[HSE06] CsK2PdF5 in P4/mbm: calculated bandgap = 4.66 eV
[HSE06] hexagonal SrTiSn3 in P6_3/mmc, hexagonal: DOS near E_F (about ±0.2 eV) = 0.407 states/eV per atom
[r2SCAN+SOC] monoclinic Ba2GeSe4 in P2_1/m, monoclinic, hole-type charge carriers: Seebeck coefficient S at T = 600 K and doping concentration 1e+18 cm⁻³ = 603 μV K⁻¹, Seebeck coefficient S at T = 600 K and doping concentration 1e+19 cm⁻³ = 406 μV K⁻¹, Seebeck coefficient S at T = 600 K and doping concentration 1e+20 cm⁻³ = 216 μV K⁻¹, Seebeck coefficient S at T = 600 K and doping concentration 1e+21 cm⁻³ = 65 μV K⁻¹
[r2SCAN] cubic V7Ru in Im-3m, cubic, 99Ru Mössbauer spectroscopy: Ru isomer shift relative to Ru metal = 0.31 mm/s, Ru Mössbauer quadrupole coupling constant e²qQ = 0.00 mm/s
[r2SCAN+U shifted to the HSE06 gap] orthorhombic FePdPt2O6 in Cmmm, orthorhombic: n_a(589 nm) = 3.01, b-axis refractive index at 589 nm = 3.09, refractive index along the c axis at 589 nm = 3.35
[r2SCAN] MnFeGa in Pnma: highest magnetic moment on any atom = 3.38 μ_B, magnetisation μ_0M = 1.69 T, magnitude of the spin polarization at the Fermi level = 27 %, energy gain of the FM state over the most stable alternative spin configuration = 96 meV per magnetic atom
[r2SCAN] monoclinic Sr5C4S in Cm, monoclinic: plasma frequency = 1.27 eV, root mean square (RMS) electron velocity on the Fermi surface = 2.07 ×10⁵ m/s, figure of merit ρ_0λ = 64.7 ×10⁻¹⁶ Ω m², minimum plasma frequency = 0.74 eV, maximum plasma energy ħω_p = 1.64 eV, ρλ product along the best axis = 38.2 ×10⁻¹⁶ Ω m²
[HSE06] KBiCuCl6 in C2: calculated bandgap = 2.42 eV
[r2SCAN+U] monoclinic Ti3W2O12 in C2/m, monoclinic: net magnetic moment μ = 0.00 Bohr magnetons per atom
[r2SCAN] α-SrGeO3: r2SCAN band gap before spin-orbit correction = 4.13 eV [lab value: band gap 5.2 eV (optical transmission)]
[r2SCAN+U] orthorhombic Zn2VO4 in Imma, orthorhombic: ∂E_g/∂p = -3.2 meV/GPa, calculated band gap volume deformation potential = 0.57 eV, calculated derivative of the smallest direct gap with respect to ln V = 0.48 eV, d(log moment)/d(log volume) = 0.35, hydrostatic bulk modulus = 182 GPa
[r2SCAN shifted to the HSE06 gap] rhombohedral Ba7Ti2Ta4O21 in R-3m, rhombohedral: energy at which direct absorption first reaches 1 per micrometre = 4.73 eV, calculated absorption onset relative to the band gap = 0.44 eV, energy at which direct absorption first reaches 10 per micrometre = 5.04 eV, direct contribution to the absorption coefficient at 589 nm = 0.00 per μm, ideal solar cell efficiency for a 0.5 μm thick absorber with direct absorption only = 0.0 %